DFT results

BaZrO₃(100) covered by MgS(100) by r2SCAN+rVV10 with HSE06 band edges => valence offset (film less substrate) 1.53 eV, conduction offset (film less substrate) 0.682 eV
RhNiAcO₆ (#149) by r2SCAN+U => sizes of spin moments (with spin-orbit coupling, Rh) 0.85 μB
gamma-InSe (#160), at 4.5 GPa by r2SCAN+D3(BJ) => lattice constant a 3.910 Å, lattice constant c 23.93 Å, density 6.093 g/cm³, mean distance to the nearest neighbour 2.600 Å, shortest distance from Se to its first shell of neighbours 2.599 Å, longest distance from Se to its first shell of neighbours 2.602 Å [lab value: InSe (rhombohedral, R3m) at ambient pressure: a = 4.005, c = 24.96 Å (X-ray diffraction), density = 5.53 g/cm³]
SrZr(BO3)2 (R-3) by r²SCAN => field gradient Vzz (O) -5.40 ×10²¹ V/m², field gradient's asymmetry (O) 0.97, quadrupole coupling size (O) 3.35 MHz, highest NQR line (O) 0.889 MHz
Mg2HgZn2Te5 (R3m), at 1 GPa by PBEsol => lowest optical phonon at the zone centre (negative if imaginary) 15.22 cm⁻¹
columbite Nb₂CoO₆ by r2SCAN+U => shear modulus 71 GPa, Young's modulus 185 GPa
Al₂CaTe₄ (#125), free carriers (electrons) by r2SCAN+SOC => Seebeck coefficient at 600 K (doping 1e+18 per cm³) -463 μV/K, Seebeck coefficient at 600 K (doping 1e+19 per cm³) -275 μV/K, Seebeck coefficient at 600 K (doping 1e+20 per cm³) -129 μV/K
ZnNdAsO(101) slab (#129), top layer Nd, then ZnO, from the bulk band edges by r²SCAN (remark: 4f levels left out) => surface electron affinity 1.77 eV
berndtite (SnS₂) (#164) by DD-r2SCANH => theoretical band gap 2.65 eV [lab value: optical gap = 2.29 eV (300 K, piezoreflectance)]
UMg₂Li₂S₆ (#12) by r2SCAN shifted to the HSE06 gap => theoretical onset above band gap 0.42 eV, onset of direct absorption at 10 per μm 2.89 eV, direct absorption at 589 nm 0.00 per μm, efficiency of an ideal solar cell 0.5 μm thick by direct absorption 10.3 %
AlTlCs₂H₆ (#225) by r²SCAN => mean electron effective mass 0.55 electron masses
GaZnFeMn (#119) by r²SCAN => mean Bader basin volume (Mn) 11.9 Å³, mean Bader basin volume (Fe) 12.8 Å³, mean Bader basin volume (Zn) 13.0 Å³, mean Bader basin volume (Ga) 14.5 Å³
HfRhPtZn (F-43m) by r²SCAN => nearest neighbours (Hf–Pt) 2.73 Å, nearest neighbours (Hf–Rh) 2.73 Å, nearest neighbours (Rh–Zn) 2.73 Å
CaTiO₃(001) covered by Ge(110) by r2SCAN+rVV10 with HSE06 band edges => valence offset (film less substrate) 3.91 eV, conduction offset (film less substrate) 0.650 eV
As2Te2Se (R-3m), carriers: electrons by PBEsol, with the gap widened to HSE06's => electronic permittivity with the gap widened to HSE06's 32.3, static permittivity with the gap widened to HSE06's 123.1
amorphous Si₀.₆C₀.₄ (ρ = 2.468 g/cm³) by r2SCAN+rVV10 (remark: a learned potential made the glass) => pressure -7.5 GPa
BiMn2O5 (Pbam), at 600 K by r2SCAN+U => lattice thermal conductivity within one 100 nm grain (a) 1.8 W/(m K), lattice thermal conductivity within one 100 nm grain (b) 2.6 W/(m K), lattice thermal conductivity within one 100 nm grain (c) 2.7 W/(m K)
Pd₃YB (#99) by r²SCAN => states at the Fermi level per eV per atom of its element (Y 4d) 0.25, states at the Fermi level per eV per atom of its element (Pd 4d) 0.078, states at the Fermi level per eV per atom of its element (B 2p) 0.23
HfIr2Zn (Fm-3m) by r²SCAN => states at Fermi level with spin-orbit coupling 0.08 per eV per atom, cohesive energy with spin-orbit coupling 5.86 eV/atom
AlZn₂Pt₃ (#65) by r²SCAN => absorption of a small sphere in water (400 to 700 nm) 20 μm²/μm³, absorption of a small sphere in water (700 to 1350 nm) 5.7 μm²/μm³
SrSc6Bi3 (P4mm), partner: MgO(001) by r²SCAN => work of adhesion to MgO(001) by r2SCAN 1.69 J/m²
SrSb2O4 (C2/m), at 600 K by r2SCAN+rVV10 => lattice thermal conductivity 2.2 W/(m K), isotopically pure lattice thermal conductivity 2.2 W/(m K), lattice thermal conductivity in 100 nm grains 1.9 W/(m K), lattice thermal diffusivity 0.99 mm²/s, isochoric heat capacity 2.18 MJ/(m³ K), heat capacity weighted anharmonic linewidth percent of frequency 7.2
CrTa₂S₆ (#12), free-standing 2D crystal, 2 layers by r2SCAN+D3(BJ) => cleavage energy 0.40 J/m²
PdW₃B₃ (#63) by r²SCAN => formation energy -0.25 eV per atom
Be₃Fr₂S₄ (#72) by r2SCAN shifted to the HSE06 gap => refractive index at long wavelengths 2.09, electronic permittivity 4.38, refractive index at 589 nm 2.15, birefringence at long wavelengths 0.033, birefringence at 589 nm 0.034, Abbe number 28
antifluorite PbMg₂ by r2SCAN+D3 => formation energy -0.17 eV per atom [lab value: formation enthalpy = -52.7 kJ/mol (fluorite, 298 K)]
Al₃Ag (#63) by PBEsol => resistivity at 300 K 6.7 μΩ cm
Sn₄AuCo₂ (#166) by r²SCAN (remark: metallic, and in good metals electrons carry most of the heat) => bulk over shear modulus 2.29, longitudinal sound speed 4.28 km/s, transverse sound speed 2.25 km/s, mean sound speed 2.51 km/s, Debye temperature 279 K, minimum lattice thermal conductivity 0.68 W/(m K)
Sc₂S₂Te (#71) by r²SCAN => hole mass (harmonic mean over directions) 0.293 m_e
Ag₃BrCl₄ (#9) by r2SCAN+rVV10 shifted to the HSE06 gap => refractive index at 589 nm (perpendicular to the bc plane) 1.35, refractive index at 589 nm (along b) 1.66, refractive index at 589 nm (along c) 1.52
B14C (P1) by SCAN => volume 7.3 Å³ per atom
LaBr₂ (#139) by rev-vdW-DF2 => net magnetic moment 0.00 μB per atom